{"formula": "monoclinic C₈H₈Cl₂CuN₄O₈", "sg": "C2/c, no. 15", "xc": "r2SCAN+rVV10", "mean electron effective mass [electron masses]": 45.00}
{"formula": "triclinic C₂₁H₁₅NO₈", "sg": "P1, no. 1", "xc": "r2SCAN + SOC", "valence spin splitting [meV]": 0.00, "conduction spin splitting [meV]": 0.00}
{"formula": "cubic GaAl₃N₄", "sg": "P4̄3m, no. 215", "case": "conduction electrons", "xc": "r2SCAN + SOC", "Seebeck coefficient at 300 K (doping 1e+18 per cm³) [μV/K]": -494, "Seebeck coefficient at 300 K (doping 1e+19 per cm³) [μV/K]": -297, "Seebeck coefficient at 300 K (doping 1e+20 per cm³) [μV/K]": -120, "Seebeck coefficient at 300 K (doping 1e+21 per cm³) [μV/K]": -29}
{"formula": "RbPo", "sg": "Pbam", "xc": "r2SCAN + SOC", "r2SCAN gap with the coupling [eV]": 0.57}
{"formula": "tetragonal ZrCu₂Si₂", "sg": "I4/mmm, no. 139", "xc": "r2SCAN", "bulk modulus [GPa]": 155}
{"formula": "monoclinic SrTi₃(BO₃)₄", "sg": "C2, no. 5", "xc": "r2SCAN+U", "distance to the next valence band of its spin [eV]": 0.00}
{"formula": "alluaudite-type Na₂MnFe₂(PO₄)₃", "xc": "r2SCAN+U", "shear modulus [GPa]": 52, "Young's modulus [GPa]": 136}
{"formula": "orthorhombic SrYAg₁₀", "sg": "Pmmm, no. 47", "xc": "r2SCAN", "plasma frequency [eV]": 5.10, "rms Fermi velocity [×10⁵ m/s]": 6.35, "resistivity times mean free path [×10⁻¹⁶ Ω m²]": 13.8, "lowest plasma frequency [eV]": 3.90, "highest plasma frequency [eV]": 6.65, "resistivity times mean free path along best axis [×10⁻¹⁶ Ω m²]": 9.32}
{"formula": "(0001) hexagonal Tl₃TaS₂ surface", "sg": "P6̄m2, no. 187", "xc": "r2SCAN+rVV10", "surface energy [J/m²]": 0.32}
{"formula": "trigonal NaAc₃Co₂O₉", "sg": "P321, no. 150", "xc": "r2SCAN+U", "energy above hull [meV/atom]": 13, "density [g/cm³]": 8.78, "formation energy with spin-orbit coupling [eV/atom]": -2.514}
{"formula": "Li2TiS3", "sg": "R-3", "xc": "r2SCAN", "volume [Å³ per atom]": 16.3}
{"formula": "orthorhombic molybdenum(VI) oxide", "sg": "Pna2₁, no. 33", "case": "conduction electrons", "xc": "r2SCAN + SOC", "Seebeck coefficient at 600 K (doping 1e+18 per cm³) [μV/K]": -685, "Seebeck coefficient at 600 K (doping 1e+19 per cm³) [μV/K]": -487, "Seebeck coefficient at 600 K (doping 1e+20 per cm³) [μV/K]": -295, "Seebeck coefficient at 600 K (doping 1e+21 per cm³) [μV/K]": -119}
{"formula": "monoclinic Ge₂BrF₄", "sg": "C2, no. 5", "xc": "r2SCAN+rVV10", "mean electron effective mass [electron masses]": 0.79}
{"formula": "PaPt3", "sg": "Pm-3m", "xc": "r2SCAN", "largest atomic moment [μB]": 0.73, "magnetisation [T]": 0.16, "size of the spin polarisation at Fermi level [%]": 85, "lead of parallel spins over the best other order [meV per magnetic atom]": 11}
{"formula": "orthorhombic TiTaRe₃", "sg": "Fmm2, no. 42", "case": "(001) in-plane biaxial strain of -3.6%, no out-of-plane cell relaxation", "xc": "PET-MAD-S 1.6 (machine-learned potential)", "energy relative to the unstrained cell [meV/atom]": 65.19, "mean in-plane stress, positive in tension [GPa]": -21.25}
{"formula": "rhombohedral Ga₅N₂P₂Sb", "sg": "R3m, no. 160", "xc": "PBEsol", "formation energy [eV per atom]": -0.08}
{"formula": "hexagonal Ho₂Zn₁₇", "sg": "P6₃/mmc, no. 194", "xc": "r2SCAN", "remark": "4f levels left out", "calculated band gap [eV]": 0.00}
{"formula": "monoclinic LaAgMgTe₃", "sg": "P2₁/m, no. 11", "case": "evaluated at temperature T = 300 K", "xc": "r2SCAN+rVV10", "frequency below which heat is carried (50%) [cm-1]": 28, "frequency below which heat is carried (90%) [cm-1]": 99}
{"formula": "GaRhF6", "sg": "R-3", "xc": "r2SCAN", "field gradient Vzz (F) [×10²¹ V/m²]": 17.6, "field gradient's asymmetry (F)": 0.36}
{"formula": "AgCu3O4", "sg": "P42/m", "xc": "r2SCAN", "shear modulus [GPa]": 19.9, "Young's modulus [GPa]": 57.0, "Poisson ratio": 0.43, "density [g/cm³]": 6.71, "hydrostatic bulk modulus [GPa]": 137, "universal anisotropy index": 7.0}
{"formula": "α-SnS", "sg": "Pnma", "case": "at 2 GPa", "xc": "optB88-vdW", "volume [Å³ per atom]": 23.8, "measured": "SnS (Pnma) at ambient pressure: volume = 24.19 Å³/atom (diffraction)"}
{"formula": "monoclinic NbCuZn", "sg": "P2₁/m, no. 11", "xc": "r2SCAN", "permittivity at 633 nm (ε1)": -5.5, "permittivity at 633 nm (ε2)": 20}
{"formula": "tetragonal InAlSb₂", "sg": "P4̄m2, no. 115", "xc": "r2SCAN+rVV10", "calculated Kane energy of the transition across the least direct gap [eV]": 11.01}
{"formula": "C14H20MnN2O14", "sg": "P-1", "xc": "r2SCAN+U+rVV10", "calculated least direct gap [eV]": 1.35}
{"formula": "K3Sc2RhO6", "sg": "C2/m", "xc": "r2SCAN", "energy above hull [meV/atom]": 22, "cohesive energy [eV/atom]": 5.18, "density [g/cm³]": 4.25}
{"formula": "RaAgAmSe3", "sg": "Cmcm", "xc": "r2SCAN+rVV10", "plasma frequency [eV]": 1.34, "rms Fermi velocity [×10⁵ m/s]": 1.95, "resistivity times mean free path [×10⁻¹⁶ Ω m²]": 57.7, "lowest plasma frequency [eV]": 0.71, "highest plasma frequency [eV]": 1.77, "resistivity times mean free path along best axis [×10⁻¹⁶ Ω m²]": 33.7}
{"formula": "Ge2Si2O7", "sg": "C2/c", "case": "partner: Ag(001), face: (0 0 1)", "xc": "r2SCAN+rVV10", "work of adhesion to Ag(001) by r2SCAN+rVV10 [J/m²]": 1.82, "wetting ratio with Ag(001) by r2SCAN+rVV10": 0.71, "energy of the interface with Ag(001) by r2SCAN+rVV10 [J/m²]": 0.88}
{"formula": "orthorhombic silver tricyanomethanide", "sg": "Ima2, no. 46", "xc": "r2SCAN+rVV10, without spin-orbit coupling, averaged at 300 K, over all directions", "mean hole mass [mₑ]": 2.31}
{"formula": "orthorhombic Ba₅Si₂N₆", "sg": "P2₁2₁2₁, no. 19", "xc": "r2SCAN", "powder d [pm/V]": 5.68, "largest d with pump and harmonic polarised alike [pm/V]": 7.76, "Miller ratio [pm/V]": 0.047}
{"formula": "monoclinic Nb₅CrW₄", "sg": "Cm, no. 8", "xc": "HSE06", "calculated band gap [eV]": 0.00}
{"formula": "orthorhombic PdZn₄", "sg": "Immm, no. 71", "xc": "r2SCAN", "density [g/cm³]": 8.677, "mean distance to the nearest neighbour [Å]": 2.652, "lattice constant a [Å]": 2.811, "lattice constant b [Å]": 3.740, "lattice constant c [Å]": 13.40, "mean distance from the Zn site to its 12 nearest neighbours [Å]": 2.715}
{"formula": "trigonal BaHfRuO₆", "sg": "P312, no. 149", "xc": "r2SCAN", "elastic constant (C11) [GPa]": 178, "elastic constant (C12) [GPa]": 107, "elastic constant (C13) [GPa]": 52.4, "elastic constant (C33) [GPa]": 89.1, "elastic constant (C44) [GPa]": 27.2, "elastic constant (C15) [GPa]": -17.9}